Computed values

At the r2SCAN+D3(BJ)-ATM level, Y2SiSe (#166) shows a calculated E_g of 0.00 eV.
According to r2SCAN+rVV10, Er2K3SbTe6 (#12) has a m_e* (8° from c*) of 1.0 m0, a conduction-band effective mass at 8° from the a axis of 1.7 m0 and an electron effective mass along the b axis of 3.1 m0.
At the r²SCAN level, CsCl-type ZnTb shows an ε_2^inter(0.5 eV) of 22, an ε_2^inter(0.75 eV) of 18, an ε_2^inter(1 eV) of 17, an ε_2^inter(1.25 eV) of 22, an ε_2^inter(1.5 eV) of 24 and an ε_2^inter(2 eV) of 20.
According to r2SCAN+rVV10 with HSE06 band edges, Fm-3m BaS(100) on P3121 Te(10-10) has a valence band offset (film relative to the substrate) of -1.23 eV and a conduction band offset (film relative to the substrate) of 1.42 eV.
At the r2SCAN+rVV10 level, Cmcm TiSi2 (021) with a Fd-3m YIr2 (110) overlayer shows an ideal work of separation of 4.43 J/m², a shortest nearest-neighbor distance across the interface of 2.29 angstrom and a work function of the film minus that of the substrate of -0.312 eV.
According to r²SCAN, Ti3HfN4 (#221) (for T = 300 K) has a cubic anharmonic force as a percentage of the harmonic force at classical thermal displacements of 12, a 100 × τ_4ph⁻¹/τ_total⁻¹ for heat-carrying modes of 11 and a wave-like tunneling share of κ_L in percent of 1.
At the r²SCAN level, a pair made of Y on the Zr site and Ta on the Hf site in ZrHfO4 (#7) (modeled as an ordered alloy) (remark: some electrons of Ta_Hf–Y_Zr(-3) may be the host's own; some electrons of Ta_Hf–Y_Zr(-4) may be the host's own) shows a (−3/−4) transition level above the valence band of 4.49 eV.
According to SG4, Sr on the La site (site 1 of 2) in In12La3Mg (#123) (1 in every 6 substituted) has an average DOS within approximately ±0.4 eV of the Fermi level of 0.463 states/eV per atom.
According to r2SCAN+rVV10 with HSE06 band edges, O on the As site in AlCdAsSe (#160) has a ZPL (e⁻ capture at q = 0) of 1.09 eV, a Franck–Condon relaxation energy on electron trapping by the 0 charge state of 0.73 eV, a mean phonon energy ħω for electron capture at q = 0 of 27 meV, a Huang–Rhys factor (lower bound) for electron capture in the 0 charge state of 27.3 and a classical activation energy for non-radiative electron capture by a centre of charge 0 of 0.05 eV.
At the r²SCAN level, K3CaAs2O8 (#12) shows an electron effective mass m_e* at 5° to [101] of 1.9 m0, an electron effective mass along the b axis of 14 m0 and an electron effective mass m_e* at 23° to [10−1] of 17 m0.
At the r²SCAN level, cubic AlLaO3 (#221) shows a volume of 10.8 Å^3/atom. When AlLaO3 (Pm-3m) is measured, the volume is 11.11 Å³/atom (diffraction).
According to r2SCAN+rVV10, ScPSe2S2 (#2) has a K_0 of 21 GPa.
At the GFN1-xTB (tight binding) level, SnGe4 (Imma) shows a volume of 25.8 Å^3/atom.
According to r²SCAN, TiPt6Zn5 (C2/m) has a Ti 3d electron count per atom (filled states) of 2.9, a band center ε_3d − E_F of occupied Ti states of -3.15 eV, a Pt 5d electron count per atom (filled states) of 9.2, a band center ε_5d − E_F of occupied Pt states of -3.79 eV, a Zn 3d electron count per atom (filled states) of 10 and a band center ε_3d − E_F of occupied Zn states of -7.63 eV.
According to r2SCAN+rVV10, PtCuTe4 (#10) has a free-carrier plasma frequency of 4.61 eV, a √⟨v_F²⟩ of 6.35 ×10⁵ m/s, a product of resistivity and mean free path of 15.8 ×10⁻¹⁶ Ω m², a smallest principal plasma frequency of 4.55 eV, a largest intraband plasma frequency of 4.69 eV and a resistivity × MFP along the best axis of 15.2 ×10⁻¹⁶ Ω m².
At the r²SCAN level, Al3Au2RhZr3 (#189) shows a V_zz(Zr) of -5.32 ×10²¹ V/m², an asymmetry parameter of the electric field gradient at Zr of 0.68, a Zr quadrupolar coupling constant C_Q (absolute value) of 22.7 MHz, a position of the highest-frequency peak in the zirconium NQR spectrum of 6.32 MHz, a V_zz(Rh) of -6.02 ×10²¹ V/m² and an asymmetry parameter of the electric field gradient at Rh of 0.00.
At the r²SCAN level, WMg2AgO6 (#14) shows a Néel transition temperature of 51 K, a mean-field ordering temperature of 79 K, a Weiss constant θ of -53 K, a bandwidth of the spin-wave dispersion of 53 meV, a maximum magnon velocity of 34 km s⁻¹ and a minimum spin-wave velocity of 4.2 km s⁻¹.
According to HSE, the (11-20) surface of La4MnOS6 (P63mc) (ending in S over LaS and La2MnOS2, from the bulk band edges) has a CBM depth below vacuum of 3.49 eV.
At the HSE06 + SOC level, n-type carriers in NiSiTe (#29) shows a thermoelectric power (TEP) at 900 K with doping of 1e+18 per cubic centimetre of 70 μV K⁻¹, a thermoelectric power (TEP) at 900 K with doping of 1e+19 per cubic centimetre of 69 μV K⁻¹, a thermoelectric power (TEP) at 900 K with doping of 1e+20 per cubic centimetre of 61 μV K⁻¹ and a thermoelectric power (TEP) at 900 K with doping of 1e+21 per cubic centimetre of -44 μV K⁻¹.
According to r2SCAN+U, TaCrLaCaO6 (#7) has a Cr-projected spin moment magnitude from a calculation with spin-orbit coupling of 3.05 μ_B.
At the SevenNet-l3i5 (machine-learned potential) level, Ni8VTi (#47) shows a volume of 11.4 Å^3/atom.
According to r²SCAN, Ti5S4 (#87) has a V_zz(S) of 1.21 ×10²¹ V/m², an asymmetry parameter of the electric field gradient at S of 0.38, a S quadrupolar coupling constant C_Q (absolute value) of 2.03 MHz and a position of the highest-frequency peak in the sulfur NQR spectrum of 1.04 MHz.
According to r²SCAN, CaLiGe2 (#62) (remark: metallic, and in good metals electrons carry most of the heat) has a Pugh ratio (K/G) of 1.37, a speed of longitudinal sound waves of 4.91 km s⁻¹, a transverse acoustic velocity of 2.99 km s⁻¹, a Debye-averaged speed of sound of 3.30 km s⁻¹, a Debye temperature θ_D of 356 K and a κ_min of 0.80 W/mK.
According to r²SCAN, PdNa2F4 (#14) has a √⟨u²⟩ per Cartesian component for Na at 298 K of 0.128 angstrom, a √⟨u²⟩ per Cartesian component for Pd at 298 K of 0.100 angstrom and a √⟨u²⟩ per Cartesian component for F at 298 K of 0.129 angstrom.
According to r2SCAN+rVV10, Ga2SrTe4 (#66) has a vibrational free energy F_vib at T = 50 K of 20 meV atom⁻¹, a vibrational free energy F_vib at T = 100 K of 13 meV atom⁻¹, a vibrational free energy F_vib at T = 200 K of -15 meV atom⁻¹, a vibrational free energy F_vib at T = 298 K of -55 meV atom⁻¹, a vibrational free energy F_vib at T = 600 K of -221 meV atom⁻¹ and a vibrational free energy F_vib at T = 1000 K of -501 meV atom⁻¹.
At the r²SCAN level, Ti6PdSe2 (P-62m) shows a calculated E_g of 0.00 eV.
According to r2SCAN+rVV10, SnF4 (#139) has a band gap pressure coefficient of 33.0 meV/GPa, a calculated slope of E_g versus the natural logarithm of volume of -1.50 eV, a calculated volume deformation potential of the minimum direct band gap of -0.88 eV and a bulk modulus (K) of 45.4 GPa.
According to r²SCAN, Rh2Nb5Ta4 (#12) has a second-order elastic constant C11 of 323 GPa, a second-order elastic constant C12 of 169 GPa, a second-order elastic constant C13 of 146 GPa, a second-order elastic constant C22 of 302 GPa, a second-order elastic constant C23 of 150 GPa and a second-order elastic constant C33 of 318 GPa.
According to r²SCAN, In2C3N6 (#167) has an electron DOS mass m_de of 0.93 m0, a N_c at 300 K of 2.3e+19 per cm³, an energy distance from the lowest conduction band to the next of 1.15 eV, a m_h of 2.9 m0, a m*_DOS,h of 7.2 m0 and a valence-band effective DOS at 300 K of 4.8e+20 per cm³.
According to HSE, a pair made of an interstitial H atom and Be on the Si site in 4H-SiC has a pair binding energy ((Be_Si–H_i)[0] formed from Be_Si[−1] + H_i[+1], isolated defects minus complex) of 2.12 eV and a pair binding energy ((Be_Si–H_i)[−1] formed from Be_Si[−2] + H_i[+1], isolated defects minus complex) of 3.02 eV.
At the r2SCAN+U level, CoCaSi4O10 (#68) shows an average Ca Bader charge of 1.66 e, an average Co Bader charge of 1.42 e, an average Si Bader charge of 3.35 e and an average O Bader charge of -1.65 e.
At the r2SCAN+U level, WFr3F7 (#127) shows a μ_0M of 0.095 T.